SrCu2GeSe4 (space group Ama2, No. 40)
functional: r²SCAN+rVV10
calculated band gap: 0.46 eV

IrRhCu6 (space group P-6m2, No. 187)
functional: DFT (PBE)
atomic volume: 12.7 Å3/atom

MnFe2S4 (space group Pc, No. 7)
functional: r2SCAN meta-GGA
maximum atomic magnetic moment μ_max: 4.09 μB
magnetization: 0.00 T
ferromagnetic stabilization energy relative to the lowest competing magnetic order: -459 meV per magnetic atom

hcp Cd
functional: DFT (PBEsol)
DOS within ~0.2 eV of EF: 0.232 states/eV per atom
average Fermi velocity: 13.27 10⁵ m/s
ħω_p (directional average): 7.963 eV
basal-plane Drude plasma energy ħω_p: 7.527 eV
c-axis Drude plasma frequency: 8.769 eV
(ρλ)_avg over directions: 12.17 10⁻¹⁶ Ω m²

YRu3P2 (space group P6/mmm, No. 191)
functional: r2SCAN meta-GGA
atomic volume: 15.5 Å3/atom

Pt3Ga2Al3Si (space group Imm2, No. 44)
functional: DFT (PBEsol)
atomic volume: 16.8 Å3/atom

rutile SnO2, -3% (001) biaxial strain, out-of-plane dimension fixed
functional: DFT (PBEsol)
softest optical mode frequency at q = 0 (negative if unstable): -33.72 1/cm

RhIrI4Cl2 (space group C2, No. 5)
functional: r²SCAN, of the electrons alone
optical birefringence: 0.726
refractive index: 2.525

AlBN2 (space group Pna21, No. 33)
functional: HSE06 hybrid DFT
calculated lowest direct bandgap: 6.54 eV
crystallographic density Dx: 3.46 g/cc
energy above the convex hull of competing phases: 228 meV atom⁻¹

(311) cubic SrF2 surface, film thickness 10.4 Å
functional: PBE0@PBE
surface electron affinity χ: 0.95 eV

CaAg2Zn2 (space group I4/mmm, No. 139)
functional: r2SCAN meta-GGA
crystallographic density Dx: 6.40 g/cc
total DOS at the Fermi energy: 0.405 per eV per atom

Li2Hf2As3 (space group R-3m, No. 166)
functional: r2SCAN meta-GGA
compression modulus: 78 GPa

Rb2Ga2SeS3 (space group Cm, No. 8)
functional: HSE06 hybrid DFT
calculated lowest direct bandgap: 3.94 eV

TiSi2C3 (space group I-4m2, No. 119), -1% (001) biaxial strain
functional: HSE06 hybrid DFT
calculated band gap: 1.60 eV

NaCl-type CuI
functional: r²SCAN+D3
ΔHf: 0.05 eV atom⁻¹
lab value: CuI (marshite, F-43m): formation enthalpy = -67.8 kJ/mol (298 K)

β-Li3N (space group P63/mmc)
functional: r2SCAN meta-GGA
atomic volume: 8.4 Å3/atom
lab value: Li3N (P6/mmm): volume = 11.36 Å³/atom (diffraction)